First-principles data

Crystal, Space group, Method, Remark, Result, observed
orthorhombic perovskite samarium orthoferrite, -, r²SCAN+rVV10, 4f moments left out, spin magnetic moment of Fe 3.79 μB, "ordered moment 3.692 μB (single crystal, for Fe, single-crystal neutron diffraction at 300 K)"
D03 triiron silicide, -, revPBE+D3, -, spin magnetic moment of Fe 2.49 μB, "ordered moment 2.15 μB (Cu2MnAl type, for Fe, Fe II site)"
iron phosphorus trisulfide (FePS3), "C2/m, No. 12", revTPSS, it relaxed far from the starting structure, spin magnetic moment of Fe 3.31 μB, "ordered moment 4.52 μB (monoclinic layered, single crystal, for Fe, 2 K, single-crystal neutron diffraction)"
spinel iron chromium sulfide, "Fd-3m, No. 227", revPBE, -, spin magnetic moment of Fe 3.04 μB; spin magnetic moment of Cr 2.62 μB, "ordered moment 3.69 μB (for Fe, at 4 K, by neutron diffraction, on a powder), ordered moment 2.64 μB (for Cr, at 4 K, by neutron diffraction, on a powder)"